Calculated properties

## Ti2FeP in P21/m
DFT-r2SCAN results
(ρλ)_max (worst transport axis): 28.7 ×10⁻¹⁶ Ω m²

## Ge2PN3 in P21, monoclinic
DFT-HSE06 results
calculated E_gap: 1.84 eV

## Mg2Cu2Al in Immm, orthorhombic
DFT-r2SCAN results
ε2^inter(0.5 eV): 80
ε2^inter(0.75 eV): 67
ε2^inter(1 eV): 35
ε2^inter(1.25 eV): 21
ε2^inter(1.5 eV): 16
ε2^inter(2 eV): 13

## MnGa2Br8 in C2/m, monoclinic
r²SCAN+U+rVV10 results
second-order elastic constant C11: 18.3 GPa
second-order elastic constant C12: 9.9 GPa
second-order elastic constant C13: 5.4 GPa
second-order elastic constant C22: 10.9 GPa
second-order elastic constant C23: 5.5 GPa
second-order elastic constant C33: 39.6 GPa

## K2Be2AmF8 in R-3m, rhombohedral
DFT-r2SCAN results
average electron effective mass: 0.56 m_0

## LaPdAu3 in P21/m, monoclinic
DFT-r2SCAN results
5d-projected electron count per Au site in the occupied bands: 9.7
occupied Au 5d band center relative to the Fermi level: -4.51 eV

## ZnSiPSb in Cc, monoclinic, (001)-plane biaxial strain: +1.5%, cell clamped out of plane
DFT-PBEsol results
remark: doubtful
εs: 16.2

## Ba2CaO3 in Immm
DFT-PBEsol results
volume: 18.2 Å³ per atom

## Ru2SiB2 in I4/mmm, tetragonal
DFT-r2SCAN results
electric field gradient Vzz at Ru: -2.97 ×10²¹ V/m²
EFG asymmetry (Ru): 0.00
abs(CQ) for Ru: 33.0 MHz
position of the highest-frequency peak in the ruthenium NQR spectrum: 9.91 MHz
electric field gradient Vzz at Si: -1.79 ×10²¹ V/m²
EFG asymmetry (Si): 0.00

## La2AtBr5 in Pm, monoclinic
r²SCAN shifted to the HSE06 gap with spin–orbit coupling results
refractive index n (λ → ∞): 2.12
ε_inf: 4.49
real refractive index (589 nm): 2.20
double refraction at long wavelengths: 0.077
optical anisotropy Δn (589 nm): 0.095
Abbe number Vd: 17

## bilayer with InOCl on top of SnSe2
r²SCAN+rVV10 results
interlayer adhesion energy: 9.56 meV/Å²
interlayer separation: 3.39 Å
interface dipole: -0.0266 eV

## Sb(0001)/1L MoSe2 junction
r²SCAN+rVV10 with HSE06 band edges results
remark: this method failed a lab check: a barrier's change between two contacts, against spectra
φBn: 0.384 eV
φBp: 1.42 eV

## CrNi12Zn3 in P4/mmm, tetragonal
DFT-r2SCAN results
volume dependence of the magnetic moment, ∂ln m/∂ln V: 1.54
bulk modulus B: 193 GPa

## Fe10OF19 in Amm2, orthorhombic
r²SCAN+U shifted to the HSE06 gap results
calculated E_onset − Eg: 1.39 eV
photon energy hν at the 10 per micron onset of direct absorption: 5.87 eV
absorption coefficient at 589 nm from direct transitions: 0.089 per μm
η_max of an ideal 0.5 μm thick solar cell (direct transitions only): 4.1 %

## EuIr2Si2 in I4/mmm, (100) surface, 4.1 Å film
DFT-r2SCAN results
remark: doubtful: it includes the strain energy of another functional's geometry
surface formation energy: 1.95 J/m²

## RbKCdCl4 in I4mm, tetragonal
r²SCAN+rVV10 results
dNN(Cd–Cl): 2.58 Å
dNN(K–Cl): 3.11 Å
dNN(Rb–Cl): 3.14 Å

## BaSr2MgSi2O8 in P-3m1, trigonal, point defect Al_Si
r²SCAN with HSE06 band edges results
luminescence band width at 300 K for capture of an electron by the defect with charge 0: 0.63 eV

## TlScZr3Ti4O16 in P1, triclinic
r²SCANh results
E_f: -3.32 eV atom⁻¹

## cotunnite-type SrH2 in Pnma
DFT-r2SCAN results
compression modulus: 39 GPa
measured: SrH2 (P63/mmc): bulk modulus 42.4 GPa (extrapolated to zero pressure from above about 7 GPa, at room temperature, by x-ray diffraction under compression, on a powder)

## Tl2Pt(CN)4 in P21/c
DFT-r2SCAN results
average phonon frequency of the Tl atoms: 44 1/cm
average phonon frequency of the Pt atoms: 122 1/cm
average phonon frequency of the C atoms: 725 1/cm
average phonon frequency of the N atoms: 507 1/cm

## TiNbO4 in C2/m
r²SCAN+U and HSE06 results
vibrational frequency with the highest IR intensity: 473 1/cm
absolute infrared intensity of the most intense band: 2289 km/mol
total intensity of the IR-active modes: 8649 km/mol
highest longitudinal-optic (LO) polar mode frequency: 897 1/cm

## ordered Sn0.5Ge0.5 in F-43m, cubic
DFT-r2SCAN results
slope of ω(P) for the highest-energy phonon: 5.2 cm-1/GPa
mode Grüneisen parameter of the highest-frequency phonon: 1.20
lowest mode Grüneisen parameter γi, excluding modes below 50 cm-1: 1.2
K: 55 GPa

## F-43m GaSb(100) on I4/mcm SrS2(001)
r²SCAN+rVV10 results
W_sep: 1.72 J/m²
shortest film–substrate distance: 2.33 Å
interface dipole: -0.86 eV

## SrAgRhF6 in P312, trigonal
DFT-r2SCAN results
electron mass m* in the basal (ab) plane: 8.6 m_0
electron m* (∥ c): 7.7 m_0